BaPdAuSn<sub>2</sub> (P4/nmm)
functional: DFT (r2SCAN)
Im ε<sub>inter</sub> at ħω = 3 eV: 8.3
Im ε<sub>inter</sub> at ħω = 5 eV: 5.7

HgZn<sub>2</sub>SSe<sub>2</sub> (Pm), neutral oxygen interstitial, 24-atom host supercell
functional: DFT (r2SCAN)
greatest distance moved by any host atom: 0.821 Å

amorphous Si67N33 at 2.327 g/cm³
functional: r2SCAN+rVV10
remark: a learned potential made the glass; this method failed its lab check; its conductivities tend to be low
κ<sub>AF</sub> at 100 K: 0.415 W/m-K
κ<sub>AF</sub> at 150 K: 0.590 W/m-K
κ<sub>AF</sub> at 200 K: 0.702 W/m-K
κ<sub>AF</sub> at 250 K: 0.774 W/m-K
κ<sub>AF</sub> at 400 K: 0.880 W/m-K
κ<sub>AF</sub> at 500 K: 0.911 W/m-K

monoclinic VCoTe4 (P2/m, no. 10)
functional: r2SCAN+rVV10
plasma frequency: 2.70 eV
r.m.s. Fermi speed: 3.24 ×10⁵ m/s
product of resistivity and mean free path: 24.5 ×10⁻¹⁶ Ω m²
ω<sub>p</sub>,min: 1.57 eV
maximum plasma energy ħω_p: 3.29 eV
resistivity scaling figure of merit ρλ for the best axis: 17.5 ×10⁻¹⁶ Ω m²

Sc2InF7 (Cmmm)
functional: HSE06+BSE
binding energy E<sub>b</sub> of the lowest-energy direct exciton: 0.931 eV
R(589 nm): 8.199 %
refractive index at 589 nm: 1.802

cubic BaF<sub>2</sub> (Fm-3m), substitutional scandium impurity at the barium site
functional: hybrid DFT (HSE06)
ε(+/0) − E<sub>v</sub>: 7.64 eV
E<sub>c</sub> − ε(+/0): 1.12 eV
ε(0/-) − E<sub>v</sub>: 8.02 eV
E<sub>c</sub> − ε(0/-): 0.75 eV
ε(-/2-) − E<sub>v</sub>: 8.68 eV
E<sub>c</sub> − ε(-/2-): 0.09 eV

Li<sub>4</sub>InAsO<sub>6</sub> (C2), vacancy on the lithium sublattice, Wyckoff position 2a at (0, 0.29, 0), chemical potentials most favourable to the defect
functional: r2SCAN with HSE06 band edges
remark: further charges may be stable
E<sub>form</sub> at the VBM (q = +1): 2.52 eV
E<sub>form</sub> at the VBM (q = 0): 2.04 eV
E<sub>form</sub> at the VBM (q = -1): 3.35 eV

AuSnSe<sub>2</sub> (R-3m)
functional: DFT (r2SCAN)
⟨q<sub>Bader</sub>⟩(Au): 0.12 e
⟨q<sub>Bader</sub>⟩(Sn): 1.02 e
⟨q<sub>Bader</sub>⟩(Se): -0.57 e

Ti<sub>2</sub>CSi MAX phase
functional: DFT (r2SCAN)
remark: doubtful
density of electronic states g(E) within roughly 0.2 eV on either side of the Fermi level: 0.363 states/eV per atom

Y<sub>3</sub>ScO<sub>6</sub> (R-3), pressure: 4 GPa
functional: hybrid DFT (HSE06)
computed bandgap: 6.4 eV

GaTaOBr<sub>4</sub> (C2)
functional: r2SCAN+rVV10 shifted to the HSE06 gap
computed blueshift of the absorption onset from the bandgap: 0.47 eV
threshold energy for direct absorption of 10 per micrometer: 2.70 eV
absorption coefficient at 589 nm from direct transitions: 0.00 per μm
η<sub>max</sub> of an ideal 0.5 μm thick solar cell (direct transitions only): 11.2 %

non-crystalline copper-iron-aluminum-phosphorus (55 at.% Cu, 21 at.% Fe, 19 at.% Al and 5 at.% P)
functional: DFT (r2SCAN)
remark: a learned potential made the glass; some cells are partly ordered; this method failed its lab check
phonon thermal conductivity at 300 K: 0.74 W/m-K

ordered Mg<sub>0.5</sub>Hg<sub>0.5</sub>Te (I-42d), temperature: 300, mass of: Hg, mass: 111.3
functional: Boltzmann equation in r2SCAN+rVV10, with Hg's mass set to 111.3
coherence fraction κ<sub>C</sub>/(κ<sub>P</sub> + κ<sub>C</sub>) at 300 K from r2SCAN BTE calculations with one element's mass modified: 9.56 %
four-phonon contribution to the total scattering rate of heat-carrying phonons at 300 K with one element's mass modified (BTE, r2SCAN): 36.5 %
phonon MFP at 50% κ<sub>L</sub> accumulation at 300 K from the r2SCAN BTE with the atomic mass of one element modified: 29.3 nm
κ<sub>L</sub> along a at 300 K (BTE, r2SCAN, one element's mass modified): 0.98 W/m-K
r2SCAN lattice thermal conductivity κ<sub>lat</sub> in the b direction at 300 K from the Boltzmann transport equation with one element's mass altered: 0.98 W/m-K
lattice thermal conductivity along the c axis at 300 K (BTE, r2SCAN, one element's mass modified): 0.96 W/m-K

NpPuBr<sub>5</sub> (P2<sub>1</sub>/m)
functional: r2SCAN+rVV10
Np-site μ<sub>spin</sub> magnitude (incl. SOC): 3.78 μ_B
Pu-site μ<sub>spin</sub> magnitude (incl. SOC): 5.02 μ_B
total m<sub>s</sub> (with SOC): 9.73 μB per formula unit

Ba<sub>2</sub>BiO<sub>4</sub> (P1), (001) face, O termination above O, 2 Ba and 2 O, from the bulk band edges
functional: DFT (r2SCAN)
E<sub>vac</sub> − E<sub>VBM</sub>: 2.4 eV

Zn2In2S5 (R3m), electrons
functional: r2SCAN+SOC
remark: The undoped crystal's own electrons and holes change the coefficient by 10 μV/K or more up to 10¹⁸ per cm³ at 600 K and up to 10¹⁹ at 900 K, and the second set's often at heavier doping and lower temperature too. Those values hang on the gap, and on giving electrons and holes the same relaxation time. r2SCAN usually makes a gap too narrow. HSE06 gives these bands a gap of 0.85 eV
S (900 K, doping 1e+18 cm⁻³): -137 μV K⁻¹
S (900 K, doping 1e+19 cm⁻³): -196 μV K⁻¹
S (900 K, doping 1e+20 cm⁻³): -99 μV K⁻¹

Na<sub>2</sub>MoO<sub>2</sub>F<sub>4</sub>·H<sub>2</sub>O (P2<sub>1</sub>2<sub>1</sub>2<sub>1</sub>)
functional: DFT (r2SCAN)
r2SCAN gap without SOC: 4.04 eV

rutile SnO<sub>2</sub> (P4<sub>2</sub>/mnm), substitutional nitrogen impurity at the oxygen site
functional: hybrid DFT (HSE06)
metastable ε(3+/2+) − E<sub>v</sub>: 0.74 eV
metastable E<sub>c</sub> − ε(3+/2+): 2.10 eV
metastable ε(2+/+) − E<sub>v</sub>: 1.02 eV
metastable E<sub>c</sub> − ε(2+/+): 1.82 eV
metastable ε(+/0) − E<sub>v</sub>: 0.32 eV
metastable E<sub>c</sub> − ε(+/0): 2.53 eV

gallium-arsenic-sulfur glass (23 at.% Ga, 37 at.% As and 40 at.% S)
functional: r2SCAN with HSE06's shift
remark: a learned potential made the glass; this method failed a lab check: Tauc gap, between like materials
computed band gap energy by the Tauc method: 1.441 eV

NbOI2 (C2), holes
functional: r2SCAN+SOC
remark: The undoped crystal's own electrons and holes change the coefficient by 10 μV/K or more up to 10¹⁹ per cm³ at 900 K, and the second set's often at heavier doping and lower temperature too. Those values, of which some even have their sign reversed, hang on the gap, and on giving electrons and holes the same relaxation time. r2SCAN usually makes a gap too narrow. HSE06 gives these bands a gap of 1.61 eV
S (300 K, doping 1e+18 cm⁻³): 657 μV K⁻¹
S (300 K, doping 1e+19 cm⁻³): 459 μV K⁻¹
S (300 K, doping 1e+20 cm⁻³): 270 μV K⁻¹
S (300 K, doping 1e+21 cm⁻³): 107 μV K⁻¹

LuVO<sub>4</sub> (Cmcm)
functional: DFT (r2SCAN)
bulk modulus B: 81 GPa
measured: LuVO4 (I41/amd): bulk modulus = 147 GPa (powder, high-pressure X-ray diffraction in methanol-ethanol)

RuIr<sub>5</sub> (Cmmm)
functional: DFT (r2SCAN)
density of states at the Fermi energy: 0.76 per eV per atom

CaB<sub>2</sub>N<sub>2</sub>H<sub>10</sub> (C2)
functional: r2SCAN+rVV10
number of 2p electrons per boron atom in filled states: 2.4
VBM-referenced center of mass of the occupied B 2p partial DOS: -3.10 eV
number of 2p electrons per nitrogen atom in filled states: 4.3
VBM-referenced center of mass of the occupied N 2p partial DOS: -3.94 eV
number of 1s electrons per hydrogen atom in filled states: 0.8
VBM-referenced center of mass of the occupied H 1s partial DOS: -4.16 eV

CaOBr<sub>2</sub> (Cm)
functional: DFT (r2SCAN)
absolute value of the nuclear quadrupole coupling constant of oxygen: 14.4 MHz
highest-frequency O NQR line: 4.31 MHz